Calculated properties

Formula; Symmetry; Case; Theory; Remark; Result; lab value
CsGe₂SiP₃; Pmc2₁, orthorhombic; -; r²SCAN+rVV10; -; "min ω_opt(Γ) 24 cm^-1; highest optical phonon frequency for q → 0 including the nonanalytic term 514 cm^-1"; -
AlB2-type magnesium diboride; P6/mmm, hexagonal; -; DFT (PBEsol); doubtful; bulk resistivity at room temperature 5.9 μΩ·cm; resistivity 10 μΩ cm (AlB2 type, 300 K, clean sample)
CoAlSi; F-43m; -; r²SCAN+rVV10; -; net magnetization 0.00 μB per atom; -
sodium hexachloroplumbate(IV) (Na₂PbCl₆); P2₁/c, monoclinic; -; r²SCAN+rVV10; -; net magnetization 0.00 μB per atom; -
NbSiC₂; R3m, rhombohedral; sheared by +3.6% between the [11-20] and [1-100] axes; DFT (PBE); -; "mean NN distance 1.958 Å; shortest C–X distance (X in the first shell) 1.913 Å; maximum first-shell C–neighbour separation r_max 2.064 Å"; -
MnIrB₄; Pmm2, orthorhombic; -; r²SCAN+rVV10; -; "largest atom-resolved magnetic moment 1.41 μB; magnetization 0.00 T; spin polarization ratio at the Fermi energy (absolute value) 0.0 %; energy of the lowest non-ferromagnetic order relative to the ferromagnetic state -55 meV per magnetic atom"; -
K₇Si₃C₃₂F₂₁; P1, triclinic; -; r²SCAN+rVV10; -; net magnetization 0.00 μB per atom; -
Cs₃K₂ThP₃; P-1, triclinic; -; r²SCAN+rVV10; -; "density 3.87 g/cc; energy relative to competing phases -10 meV/atom; crystal binding energy relative to isolated atoms 3.06 eV per atom"; -
dolomite-type CaB₂SnO₆; -; -; DFT (PBE); -; theoretical bandgap energy 3.79 eV; -
NbCoPt2; I4/mmm; double counting: fixed, kelvin: 600; PBEsol+DMFT at 600 K with a fixed double counting; -; share of the density of states projected onto magnetic ions at the poorer gap edge in dynamical mean-field theory (0 if there is no gap or a wide band sets it) 0.0 %; -
body-centered tetragonal indium metal; -; ε_biax = +1% in the (110) plane; DFT (PBEsol); doubtful; strain energy 0.933 meV/atom; -
Li2O; Fm-3m; +1.5% shear strain between [001] and [110]; rigid-ion Morse (force field); -; "strain energy 0.390 meV/atom; τ_shear 1.010 GPa"; -
double perovskite Cs₂NaYBr₆; -; -; HSE06 hybrid DFT; -; theoretical smallest valence-to-conduction band separation at the same k-point 5.45 eV; -
hexagonal close-packed titanium; -; at 12 GPa; DFT (PBEsol); -; volume 15.3 Å3/atom; Ti (P63/mmc) at ambient pressure: volume 17.64 Å³/atom (diffraction)
Ba7Ta6S21; C2/c; -; r2SCAN meta-GGA; -; theoretical bandgap energy 0.76 eV; -
Ga₂AlNAs₂; I-4m2, tetragonal; -; r2SCAN meta-GGA; -; heat of formation -0.30 eV per atom; -
LiMnAuAl; F-43m; -; r2SCAN meta-GGA; -; "density 7.94 g/cc; crystal binding energy relative to isolated atoms 3.40 eV per atom; electronic density of states at the Fermi level N(EF) 0.158 per eV per atom"; -
AlB₂N₃; Cm, monoclinic; -; GW (G0W0@PBE); -; theoretical Eg (direct) 4.683 eV; -
V3GaH2; Ama2; -; r2SCAN meta-GGA; -; theoretical bandgap energy 0.00 eV; -
Y₂FeIr₃; R-3m, rhombohedral; -; r2SCAN meta-GGA; -; net magnetization 0.00 μB per atom; -
Na3As-type trisodium antimonide; -; ε_biax = -1% in the (0001) plane; PBE+D3(BJ); -; theoretical bandgap energy 0.50 eV; Na3Sb (hexagonal, Na3As type, P63/mmc): band gap 1.1 eV (n-type)
BaAlSi; P6₃/mmc, hexagonal; -; PBEsol with the coupling to phonons; -; electronic specific heat coefficient γ 5.94 mJ/(mol K²); -
rock-salt yttrium monosulphide; Fm-3m, cubic; -; DFT (PBEsol); -; "Poisson's ratio (Hill) 0.302; polycrystalline longitudinal sound velocity 5.829 km/s; transverse sound velocity vt of the polycrystalline aggregate 3.102 km/s; Debye temperature derived from elastic moduli 378.2 K"; Poisson's ratio 0.284 (NaCl type, polycrystal), longitudinal speed of sound 5794 m/s (NaCl type, polycrystal), transverse speed of sound 3181 m/s (NaCl type, polycrystal), Debye temperature 358 K (single crystal, calorimetric, low-temperature specific heat)
CePt₂Si₂; P4/nmm, tetragonal; -; DFT (PBEsol); -; "density 11.29 g/cc; electronic density of states at the Fermi level N(EF) 0.69 per eV per atom"; -
KNi3Sn5; P6/mmm; -; DFT (PBE); -; "density 5.99 g/cc; energy relative to competing phases 31 meV/atom; crystal binding energy relative to isolated atoms 3.65 eV per atom; electronic density of states at the Fermi level N(EF) 0.63 per eV per atom"; -
Cs₂CrVF₆; I4/mmm, tetragonal; -; r2SCAN meta-GGA; -; "density 4.92 g/cc; energy relative to competing phases 73 meV/atom; crystal binding energy relative to isolated atoms 4.44 eV per atom"; -
yttrium tetraboride (YB₄); P4/mbm, tetragonal; (100) face, 3.5 Å thick film; DFT-LDA; -; E_vac − EF 3.81 eV; YB4 (phase not stated): work function 3.2 eV (1530 to 1890 K, Richardson value, powder cathode on Ta after conditioning, thermionic emission)
Cs3AuSn4; Pmmn; -; HSE06 hybrid DFT; -; theoretical bandgap energy 1.07 eV; -
Ca3BN3; P4/mmm; -3.6% biaxial strain in the (001) plane; DFT (PBEsol); -; volume 13.6 Å3/atom; unstrained Ca3BN3 (P4/mmm): volume 14.78 Å³/atom (diffraction)
Y₆NiI₁₀; P-1, triclinic; -; r²SCAN+rVV10, averaged at 300 K; -; average effective mass of holes 1.89 m_0; -
Ba(N₃)F; P6₃/mmc, hexagonal; -; HSE06 hybrid DFT; -; theoretical smallest valence-to-conduction band separation at the same k-point 4.99 eV; -
K₂MoF₆; P-3m1, trigonal; -; r²SCAN+U; -; "density 3.53 g/cc; energy relative to competing phases -33 meV/atom"; -